compound & symmetry & case & method & mean atomic volume [Å³ per atom] & experiment \\
\hline
Mn$_2$GaGe$_2$N$_5$ & #21 & - & r²SCAN & 11.6 & - \\
Ga5P2As3 & I-4m2 & - & r²SCAN & 21.7 & - \\
intermetallic CaPd$_2$Al$_3$ & #191 & - & r²SCAN & 17.9 & volume 17.88 Å³/atom (293 K, diffraction) \\
NaAgTe (sodium silver telluride) & #216 & - & AM05 & 26.7 & - \\
CdHgZn$_4$Se$_6$ (cadmium mercury zinc selenide) & #156 & - & LDA & 24.0 & - \\
paraguanajuatite (Bi$_2$Se$_3$) & - & - & optB86b-vdW & 29.0 & volume 28.38 Å³/atom (diffraction) \\
Cu$_3$PTe$_4$ & #31 & - & r2SCAN+rVV10 & 25.1 & - \\
BaVNiP2 & I-4m2 & - & LDA & 18.3 & - \\
SrCuSF & #129 & - & PET-OMAD-S (machine-learned potential) & 16.2 & volume 16.94 Å³/atom (diffraction) \\
BaInSiH & #156 & - & r²SCAN & 23.4 & - \\
intermetallic PdPtIn$_2$ & #225 & - & r²SCAN & 17.5 & - \\
KNaGe2H6 & Pm & - & GGA-PBEsol & 14.5 & - \\
Ba$_2$SrThSe$_7$ (barium strontium thorium selenide) & #44 & - & r2SCAN+rVV10 & 30.6 & - \\
LiBa$_3$Ru$_2$O$_9$ (lithium barium ruthenium oxide) & #63 & - & r²SCAN & 13.7 & LiBa3Ru2O9 (P63/mmc): volume 13.65 Å³/atom (293 K, diffraction) \\
intermetallic TiZr$_5$ & #12 & - & HSE & 22.3 & - \\
RbKInF$_5$ (rubidium potassium indium fluoride) & #47 & - & r²SCAN & 20.2 & - \\
Nb$_2$CSi & #194 & - & HSE & 13.7 & - \\
YTa2Co9 & R-3m & - & r²SCAN & 13.1 & - \\
intermetallic Co$_4$CuAg & #129 & 2 + 2 superlattice & GGA-PBEsol & 11.7 & - \\
KTlAg$_2$Br$_6$ (potassium thallium silver bromide) & #146 & - & r2SCAN+rVV10 & 30.1 & - \\
LaCoO3 & P4/mbm & - & MACE-MPA-0 (machine-learned potential) & 11.9 & LaCoO3 (Pm-3m): volume 11.15 Å³/atom (diffraction) \\
Pu(OH)$_2$Cl & #11 & - & r²SCAN & 12.7 & - \\
Ca5MgTe5S & Cm & - & r²SCAN & 30.1 & - \\
AuSb$_2$H$_4$F$_{16}$ & #2 & - & r2SCAN+rVV10 & 11.9 & volume 12.93 Å³/atom (diffraction) \\